Calculated properties

Ca$_{6}$GeO$_{18}$Ti$_{5}$ (P2$_{1}$/c, no. 14) by r²SCAN -> volumetric mass density 4.23 g/cm3, decomposition energy ΔE$_{d}$ (compound minus competing phases) 5 meV atom⁻¹, energy of cohesion 6.32 eV per atom
KVF3 (R-3m) by r2SCAN+U -> volumetric mass density 3.35 g/cm3, decomposition energy ΔE$_{d}$ (compound minus competing phases) 37 meV atom⁻¹
Ca$_{2}$O$_{4}$Pb (Pbam, no. 55) by r²SCAN -> volumetric mass density 6.04 g/cm3, decomposition energy ΔE$_{d}$ (compound minus competing phases) -41 meV atom⁻¹, energy of cohesion 4.98 eV per atom
B$_{3}$BeCo$_{2}$ (P6/mmm, no. 191) by r²SCAN -> volumetric mass density 5.83 g/cm3, decomposition energy ΔE$_{d}$ (compound minus competing phases) 45 meV atom⁻¹, energy of cohesion 5.50 eV per atom, total density of states (TDOS) at E$_{F}$ 0.23 per eV per atom
Al$_{3}$Cr$_{3}$P$_{2}$Te$_{6}$ (R$\bar{3}$m, no. 166) by r²SCAN -> volumetric mass density 5.16 g/cm3, energy of cohesion 3.38 eV per atom
Ba$_{2}$NiO$_{6}$U (Fm$\bar{3}$m, no. 225) by r²SCAN -> volumetric mass density 7.66 g/cm3, decomposition energy ΔE$_{d}$ (compound minus competing phases) -13 meV atom⁻¹, energy of cohesion 6.07 eV per atom
IrLu$_{5}$Sb$_{3}$ (P6$_{3}$/mcm, no. 193) by r²SCAN -> volumetric mass density 10.96 g/cm3, decomposition energy ΔE$_{d}$ (compound minus competing phases) 162 meV atom⁻¹, energy of cohesion 4.98 eV per atom, total density of states (TDOS) at E$_{F}$ 0.55 per eV per atom
r-Al$_{2}$Ti by r²SCAN -> volumetric mass density 3.59 g/cm3, decomposition energy ΔE$_{d}$ (compound minus competing phases) -20 meV atom⁻¹, energy of cohesion 4.43 eV per atom, total density of states (TDOS) at E$_{F}$ 0.33 per eV per atom [lab value: density 3.512 g/cm³ (X-ray density)]
Zr2Cu7 (C2/m) by r²SCAN -> volumetric mass density 8.42 g/cm3, energy of cohesion 4.46 eV per atom, total density of states (TDOS) at E$_{F}$ 0.64 per eV per atom
ordered PbInI$_{0.5}$Br$_{2.5}$ (P1, no. 1) by r²SCAN -> volumetric mass density 4.90 g/cm3, energy of cohesion 2.71 eV per atom
C$_{2}$CaN$_{2}$Ni (R$\bar{3}$m, no. 166) by r²SCAN -> volumetric mass density 2.58 g/cm3, decomposition energy ΔE$_{d}$ (compound minus competing phases) 410 meV atom⁻¹, energy of cohesion 5.53 eV per atom, total density of states (TDOS) at E$_{F}$ 0.08 per eV per atom
AsFe$_{2}$ (P4/nmm, no. 129) by r²SCAN -> volumetric mass density 7.39 g/cm3, energy of cohesion 4.10 eV per atom, total density of states (TDOS) at E$_{F}$ 0.43 per eV per atom
Hf$_{2}$O$_{8}$SiTi (I$\bar{4}$m2, no. 119) by r2SCAN+rVV10 -> volumetric mass density 6.81 g/cm3, decomposition energy ΔE$_{d}$ (compound minus competing phases) 71 meV atom⁻¹, energy of cohesion 7.32 eV per atom
BeLa$_{2}$Si$_{5}$ (Amm2, no. 38) by r2SCAN+rVV10 -> volumetric mass density 4.67 g/cm3, decomposition energy ΔE$_{d}$ (compound minus competing phases) 163 meV atom⁻¹, energy of cohesion 4.96 eV per atom, total density of states (TDOS) at E$_{F}$ 0.45 per eV per atom
Cl$_{2}$F$_{4}$IrK (C2/c, no. 15) by r²SCAN -> volumetric mass density 4.00 g/cm3, decomposition energy ΔE$_{d}$ (compound minus competing phases) 9 meV atom⁻¹, energy of cohesion 3.51 eV per atom
Br$_{2}$Fe (C2/m, no. 12) by r2SCAN+U -> volumetric mass density 4.41 g/cm3, decomposition energy ΔE$_{d}$ (compound minus competing phases) -191 meV atom⁻¹ [lab value: Br2Fe (P-3m1): density 4.636 g/cm³ (298 K)]
Br$_{2}$GaOSc (Cmcm, no. 63) by r2SCAN+rVV10 -> volumetric mass density 4.05 g/cm3, decomposition energy ΔE$_{d}$ (compound minus competing phases) 172 meV atom⁻¹, energy of cohesion 4.54 eV per atom
Ag$_{2}$Se (P42$_{1}$2, no. 90) by r2SCAN+D4 -> volumetric mass density 7.25 g/cm3, decomposition energy ΔE$_{d}$ (compound minus competing phases) 31 meV atom⁻¹ [lab value: Ag2Se (P212121): density 8 g/cm³]
Mn$_{2}$O$_{9}$Rb$_{2}$Te$_{2}$ (R3m, no. 160) by r2SCAN+U -> volumetric mass density 4.89 g/cm3
Be$_{2}$Pt (I4/mmm, no. 139) by r²SCAN -> volumetric mass density 10.31 g/cm3, energy of cohesion 4.76 eV per atom, total density of states (TDOS) at E$_{F}$ 0.21 per eV per atom
pyrite-type As$_{2}$Ni (Pa$\bar{3}$, no. 205) by GGA-PBEsol -> volumetric mass density 7.436 g/cm3, mean NN distance 2.370 Å, lattice parameter a 5.711 Å, ⟨d$_{NN}$⟩ (As site, 4-fold coordination) 2.390 Å [lab value: density 7.24 g/cm³ (pyrite, 298 K), a = 5.77 Å (diffraction)]
IrNd$_{2}$P$_{2}$ (P6$_{3}$/mmc, no. 194) by r²SCAN -> volumetric mass density 8.09 g/cm3, decomposition energy ΔE$_{d}$ (compound minus competing phases) 94 meV atom⁻¹, total density of states (TDOS) at E$_{F}$ 0.50 per eV per atom
Li$_{3}$NbO$_{4}$ (C2, no. 5) by r²SCAN -> volumetric mass density 4.03 g/cm3, decomposition energy ΔE$_{d}$ (compound minus competing phases) 6 meV atom⁻¹, energy of cohesion 5.44 eV per atom
LaRu$_{2}$Si$_{2}$ (I4/mmm, no. 139) by r²SCAN -> volumetric mass density 7.38 g/cm3, energy of cohesion 6.12 eV per atom, total density of states (TDOS) at E$_{F}$ 0.37 per eV per atom
Ag$_{2}$I$_{2}$TeZn (Imm2, no. 44) by r2SCAN+rVV10 -> volumetric mass density 5.73 g/cm3, energy of cohesion 2.57 eV per atom
Hf2MoIn (Fm-3m) by r²SCAN -> volumetric mass density 11.97 g/cm3, energy of cohesion 5.34 eV per atom, total density of states (TDOS) at E$_{F}$ 0.52 per eV per atom
BaMgS$_{2}$ (Cmc2$_{1}$, no. 36) by r2SCAN+rVV10 -> volumetric mass density 3.60 g/cm3, decomposition energy ΔE$_{d}$ (compound minus competing phases) 22 meV atom⁻¹, energy of cohesion 4.60 eV per atom
zincospiroffite (O$_{8}$Te$_{3}$Zn$_{2}$) by r²SCAN -> volumetric mass density 5.54 g/cm3, decomposition energy ΔE$_{d}$ (compound minus competing phases) -15 meV atom⁻¹, energy of cohesion 3.78 eV per atom
MgPb$_{3}$Se$_{4}$ (Pm$\bar{3}$m, no. 221) by r²SCAN -> volumetric mass density 7.206 g/cm3, mean NN distance 3.026 Å, lattice parameter a 6.052 Å, mean bond length at the Pb site for 6-fold coordination 3.026 Å, mean bond length at the Mg site for 6-fold coordination 3.026 Å
GdFeO3-type O$_{3}$TiY by r2SCAN+U+rVV10 -> volumetric mass density 5.32 g/cm3, decomposition energy ΔE$_{d}$ (compound minus competing phases) -59 meV atom⁻¹
Cl$_{3}$GaMg (Pm$\bar{3}$m, no. 221) by r2SCAN+rVV10 -> volumetric mass density 2.83 g/cm3, decomposition energy ΔE$_{d}$ (compound minus competing phases) 137 meV atom⁻¹, energy of cohesion 3.33 eV per atom
O$_{8}$UV$_{2}$ (C2/m, no. 12) by r2SCAN+rVV10 -> volumetric mass density 5.53 g/cm3, decomposition energy ΔE$_{d}$ (compound minus competing phases) 40 meV atom⁻¹, energy of cohesion 6.25 eV per atom [lab value: O8UV2 (orthorhombic, Pnma): density 4.43 g/cm³ (experimental density)]